Measured properties

## Zr9Pt11 (I4/m, 40 atoms per cell, diffraction)
Experimental results
cell volume: 730 Å³

## Sb2Pb2O7 (Fd-3m, Z = 8, diffraction)
Experimental results
cell volume: 1140 Å³

## Lu5Ir4Si10 (Sc5Co4Si10 type, P4/mbm, 38 atoms per cell)
Experimental results
cell volume: 649 Å³

## BaFe2P2O7F2 (Pmmn, Z = 2, diffraction)
Experimental results
cell volume: 374 Å³

## GdB4 (P4/mbm, Z = 4, 295 K, synchrotron powder XRD)
Experimental results
cell volume: 207 Å³

## K2OsO4(H2O)2 (tetragonal, I4/m, 26 atoms per cell)
Experimental results
cell volume: 297 Å³

## K2HgH4PtC6N6O2 (P21/c, Z = 2, diffraction)
Experimental results
cell volume: 714 Å³

## CeIn3 (AuCu3 type, Pm-3m, Z = 1)
Experimental results
cell volume: 103 Å³